Computed values

| formula | symmetry | case | experiment | theory | remark | result |
|---|---|---|---|---|---|---|
| RbK₃Cd₂H₈ | P3̄m1 | - | - | r2SCAN | - | conduction-band effective mass 1.20 m₀ |
| Zn₂SnGeAs₄ | I4̄ | - | - | HSE06 | - | calculated band-gap energy 0.88 eV |
| ZrTaN | P4/nmm | - | - | r2SCAN | - | volume 14.5 Å³ per atom |
| Mg4ZnGa | P4/mmm | - | - | HSE12+SOC | - | volume 20.1 Å³ per atom |
| Ba₄MgSi₂N₆ | Fddd | antisite silicon on the magnesium sublattice, optimal growth conditions for forming the defect | - | r2SCAN with HSE06 band edges | further charges may be stable | ΔEf(q = +1) with the Fermi energy at the VBM 1.11 eV; ΔEf(q = 0) with the Fermi energy at the VBM 2.82 eV |
| Rb₂ZnO₂ | Ibam | - | Rb2ZnO2 (P21/c): volume = 21.15 Å³/atom (diffraction) | r2SCAN | - | volume 18.8 Å³ per atom |
| amorphous Si59Al41 oxide | - | - | - | r2SCAN+rVV10 | a learned potential made the glass | mass density ρm 2.405 g/cm³; Young's modulus E 76.036 GPa; average cation coordination 4.070; mean nearest-neighbour bond distance 1.687 angstrom; per-atom formation energy -3.013 eV/atom |
| SrCdH₄F₈ | F222 | - | - | SevenNet-l3i5 (machine-learned potential) | - | S-wave velocity of the polycrystalline material 2.170 km s⁻¹; θD^el 318.7 K |
| VO₂(M2) | C2/m | - | - | HSE06 | - | calculated minimum direct energy gap 2.16 eV |
| Sr6FeIr2O12 | C2/m | - | - | r2SCAN | - | volume 13.8 Å³ per atom |
| Cs₂HgTe | Fm3̄m | - | - | HSE06 | - | calculated band-gap energy 2.44 eV |
| Ca₅Al₂Sb₆ | Pbam | - | - | r2SCAN+rVV10 with HSE06 band edges | - | p-type doping limit above the VBM -0.55 eV; n-type doping limit below the CBM -0.39 eV |
| Ca₂In₃Si₂ | C2/m | - | - | r2SCAN | - | bulk elastic modulus 49 GPa |
| CaSiTeO6 | P312 | - | - | HSE06 | - | volume 11.8 Å³ per atom |
| Sn₂VMo₂Se₁₀ | P3̄m1 | - | - | rVV10 | - | net spin moment 0.08 μB per atom |
| Ca₂MgPtO₆ | P2₁/c | - | - | r2SCAN | - | Ca 3d projected DOS at the Fermi level (states/eV per Ca atom) 0.050; Pt 5d projected DOS at the Fermi level (states/eV per Pt atom) 1.14; O 2p projected DOS at the Fermi level (states/eV per O atom) 0.36 |
| TaWCo₈Cu₂ | P4̄m2 | 2/2 superlattice | - | PBEsol | - | net spin moment 0.05 μB per atom |
| Nb₂NiSe₂S₄ | C2/m | - | - | r2SCAN+rVV10 | - | calculated monolayer band gap 0.00 eV |
| Sc6Mg5Al | Cmmm | - | - | r2SCAN | - | shortest Sc–Al bond length 2.99 angstrom; shortest Sc–Mg bond length 3.05 angstrom |
| In₆Ga | Pbcm | - | - | r2SCAN | - | minimum plasma frequency over polarization directions 4.99 eV; ωp,mid/ωp,max (principal values) 0.88; flat-surface absorptance averaged over the solar spectrum 10 %; −ε′/ε″ (633 nm) 2.47; reflectance contrast between polarisations at 633 nm 2 points; ⟨ε2^inter⟩ (λ = 800–2500 nm) 108.0 |
| beta-LiAl | Fd-3m | (111) surface, ending in Li over Al | - | r2SCAN | - | workfunction 3.18 eV |
| orthorhombic tantalum monoboride (111)/cubic iridium triarsenide (110) Schottky contact | - | - | - | r2SCAN+rVV10 with HSE06 band edges | this method failed a lab check: a barrier's change between two metals on one substrate | n-type SBH 1.07 eV; p-type SBH -0.34 eV |
| LaRuAsO | P4/nmm | - | - | r2SCAN | - | resistivity ρ at 300 K 28.9 micro-ohm cm |
| Sc₄P₃S | Cmmm | - | - | PBEsol | - | ΔEf -1.73 eV/atom |
| MgBe₂Te₃ | Cc | - | - | r2SCANh, of the electrons alone, at long wavelengths | - | birefringence Δn 0.013; n 2.460 |
| Pd₂Si | P6̄2m | dilute Zn impurity | - | r2SCAN | it replaces Si | solution energy at the solubility limit -0.02 eV; solute-induced volume change 2.4 Å³ per solute atom |
| Sr₆Co₃FeO₁₂ | C2 | - | - | r2SCAN+U | - | net magnetization 0.53 T |
| CsNaFe₂Br₈ | P1̄ | - | - | HSE06 | - | calculated minimum direct energy gap 3.04 eV |
| Cu₉Mg₄Cd₂Sb₃O₁₈ | C2/m | - | - | r2SCAN+rVV10 | - | mass per unit volume 5.73 g/cm³; ΔE vs. competing phases 33 meV/atom; cohesive energy 4.47 eV/atom |
| Ni₂SiO₄ spinel | - | - | bulk modulus = 214 GPa (spinel, powder, static compression XRD) | r2SCAN+U | - | bulk elastic modulus 224 GPa |
| C7H5O2Cl | P21 | - | - | r2SCAN+rVV10 | - | principal EFG component Vzz at the Cl site 34.9 ×10²¹ V/m²; electric field gradient asymmetry η at the chlorine nucleus 0.07; magnitude of the Cl quadrupole coupling constant 68.9 MHz; Cl NQR frequency ν_NQR (highest line) 34.5 MHz |
| In₄SnTe₅ | I4/mmm | - | - | r2SCAN+rVV10 | - | reflectance at 450 nm 59 %; reflectance at 550 nm 53 %; reflectance at 633 nm 42 %; reflectance at 650 nm 39 % |